{"compound": "Hf₅Ir₃B", "space_group": "P6₃/mcm, hexagonal", "method": "r²SCAN", "net magnetic moment [μB/atom]": 0.00}
{"compound": "TiNiZn", "space_group": "I4mm", "method": "r²SCAN", "theoretical band gap [eV]": 0.00}
{"compound": "ZrTaC2", "space_group": "P4/mmm", "method": "PET-OMAD-S (machine-learned potential)", "remark": "without LO-TO splitting", "highest zone-center phonon frequency [cm-1]": 638}
{"compound": "RbGd2AsS2", "space_group": "P63/mmc", "method": "GGA-PBE", "density [g/cm³]": 5.36, "cohesive energy [eV/atom]": 4.58}
{"compound": "NaCuO", "space_group": "I4/mmm", "method": "r²SCAN", "static dielectric constant": 6.4}
{"compound": "Hf3NbB8", "space_group": "P6/mmm", "method": "GGA-PBEsol", "bulk modulus [GPa]": 274}
{"compound": "U₂IrC₂", "space_group": "I4/mmm, tetragonal", "method": "GGA-PBE", "largest atomic moment [μB]": 0.84, "magnetisation [T]": 0.00, "size of the spin polarisation at Fermi level [%]": 0.0, "lead of parallel spins over the best other order [meV per magnetic atom]": -4}
{"compound": "α-CsCl", "space_group": "Pm-3m", "method": "GW (G0W0@PBE)", "theoretical band gap [eV]": 7.87, "experiment": "band gap 8.3 eV"}
{"compound": "MgTeO₄", "space_group": "P2₁/c, monoclinic", "method": "r²SCAN", "hole mass in the heaviest direction [mₑ]": 3.036, "holes' distance to the next band at their edge [eV]": 0.30}
{"compound": "Mg₂Au", "space_group": "Pnma, orthorhombic", "method": "r²SCAN", "share of sunlight that a flat surface absorbs [%]": 18, "plasmonic quality −ε1/ε2 at 250 nm": 0.94, "reflectance at 250 nm [%]": 51, "transmittance of daylight through a film 10 nm thick [%]": 28, "contrast of the reflectance between polarisations at 250 nm [points]": 5}
{"compound": "ordered CdSe₀.₇₅S₀.₂₅", "space_group": "P-43m, cubic", "method": "GGA-PBEsol", "bulk modulus [GPa]": 54}
{"compound": "CdVO₂(PO₄)", "space_group": "P1, triclinic", "method": "r²SCAN", "net magnetic moment [μB/atom]": 0.00}
{"compound": "P₂Te₃", "space_group": "Cm, monoclinic", "method": "r2SCAN+rVV10", "density [g/cm³]": 5.17, "energy above competing phases [meV/atom]": 169, "cohesive energy [eV/atom]": 2.75}
{"compound": "MgCr₇Rh₂", "space_group": "P4/mmm, tetragonal", "method": "r²SCAN", "formation energy [eV/atom]": -0.08}
{"compound": "Zn₂AlF₇", "space_group": "I4/mmm, tetragonal", "method": "r²SCAN", "net magnetic moment [μB/atom]": 0.00}
{"compound": "KNpO4", "space_group": "I4mm", "method": "r²SCAN", "density [g/cm³]": 4.77, "cohesive energy [eV/atom]": 5.32}
{"compound": "SrZn₂N₂", "space_group": "P-3m1, trigonal", "method": "r²SCAN", "static dielectric constant": 20.6}
{"compound": "lead monoxide", "space_group": "Ibam, orthorhombic", "method": "HSE", "theoretical band gap [eV]": 2.88, "experiment": "PbO (tetragonal alpha-PbO, P4/nmm): band gap 1.9 eV (optical measurement)"}
{"compound": "KYSe₂", "space_group": "R-3m, rhombohedral", "method": "PET-OMat-S (machine-learned potential)", "mean lattice thermal conductivity at 300 K [W/(m K)]": 3.773, "lattice thermal conductivity across the c axis at 300 K [W/(m K)]": 4.714, "lattice thermal conductivity along the c axis at 300 K [W/(m K)]": 1.889, "mean lattice thermal conductivity at 300 K with a single isotope of each element [W/(m K)]": 3.853}
{"compound": "V2OF3", "space_group": "Cmcm", "method": "r²SCAN", "density [g/cm³]": 4.20, "energy above competing phases [meV/atom]": 16, "cohesive energy [eV/atom]": 5.46, "states at Fermi level [per eV per atom]": 0.08}
{"compound": "Pb₂CrSe₂Te", "space_group": "P3m1, trigonal", "method": "MACE-MPA-0 (machine-learned potential)", "remark": "doubtful: it relaxed to a cell whose proportions differ from the given one's by over 8%", "shear modulus (Hill average) [GPa]": 17.79, "Young's modulus (Hill average) [GPa]": 47.78, "elastic constant C11 [GPa]": 70.44, "elastic constant C12 [GPa]": 29.81, "elastic constant C13 [GPa]": 47.42, "elastic constant C33 [GPa]": 74.64}
{"compound": "ScOs₃B₂", "space_group": "P6/mmm, hexagonal", "method": "r²SCAN", "formation energy [eV/atom]": -0.34}
{"compound": "Ho3HgN", "space_group": "Cmcm", "method": "r²SCAN", "remark": "4f moments left out", "net magnetic moment [μB/atom]": 0.16}
{"compound": "(10-10) LuOs₃B₂ surface", "space_group": "P6/mmm, hexagonal", "method": "PET-MAD (on structures that it relaxed, not DFT)", "barrier to splitting gaseous N2 by a learned potential, which relaxed the structures [eV]": 0.00, "barrier to splitting adsorbed N2 by a learned potential, which relaxed the structures [eV]": 0.88}